{"compound": "HfO5W", "space_group": "I4mm, No. 107", "method": "PBEsol", "remark": "doubtful", "hole mass (harmonic mean over directions) [m_e]": 1.558}
{"compound": "GeSi2Sn", "space_group": "Fmm2, No. 42", "system": "-1% uniaxial strain along [010]", "method": "PBE", "energy relative to the unstrained cell [meV/atom]": 0.577, "uniaxial stress, positive in tension [GPa]": -0.696}
{"compound": "AlO4P", "space_group": "P2/c, No. 13", "measured": "AlO4P (berlinite, P3121): shear modulus 33 GPa (298 K, isotropic average, constant electric field)", "method": "r2SCAN", "shear modulus [GPa]": 189, "Young's modulus [GPa]": 463}
{"compound": "HfN4NbTi2", "space_group": "P-6m2, No. 187", "system": "on the lattice of HfZr2NbN4", "method": "PBEsol", "density of states within about 0.2 eV of the Fermi level [states/eV per atom]": 0.470}
{"compound": "C2ReY", "space_group": "P63/mmc, No. 194", "method": "r2SCAN", "spin polarisation of the current, negative for the minority spin [%]": 0.0, "lowest plasma frequency of any direction [eV]": 0.29, "highest plasma frequency of any direction [eV]": 3.22, "resistivity times mean free path [10⁻¹⁶ Ω m²]": 45.8, "resistivity times mean free path, along the best axis [10⁻¹⁶ Ω m²]": 30.6, "Fermi velocity [10⁵ m/s]": 6.31}
{"compound": "Mg3BN3", "space_group": "P4/mmm", "method": "the study of doping limits (r2SCAN, against HSE06's band edges)", "p-type doping limit above the valence-band top [eV]": 0.10, "n-type doping limit below the conduction-band bottom [eV]": -0.79}
{"compound": "akimotoite (MgO3Si)", "measured": "shear modulus 130 GPa (Brillouin scattering), C11 472 GPa (ilmenite structure, 298 K), C12 168 GPa (ilmenite, single crystal), C13 70 GPa (ilmenite structure, 298 K); MgO3Si (phase not stated): Young's modulus 90 GPa (ceramic)", "method": "PBEsol", "shear modulus (Hill average) [GPa]": 125.8, "Young's modulus (Hill average) [GPa]": 312.5, "elastic constant C11 [GPa]": 438.4, "elastic constant C12 [GPa]": 147.2, "elastic constant C13 [GPa]": 80.20}
{"compound": "3R-AlCuO2", "system": "(0001) surface plane", "method": "HSE06, with the vacuum from r2SCAN", "surface ionisation energy by HSE06 [eV]": 3.70, "surface electron affinity by HSE06 [eV]": 0.23}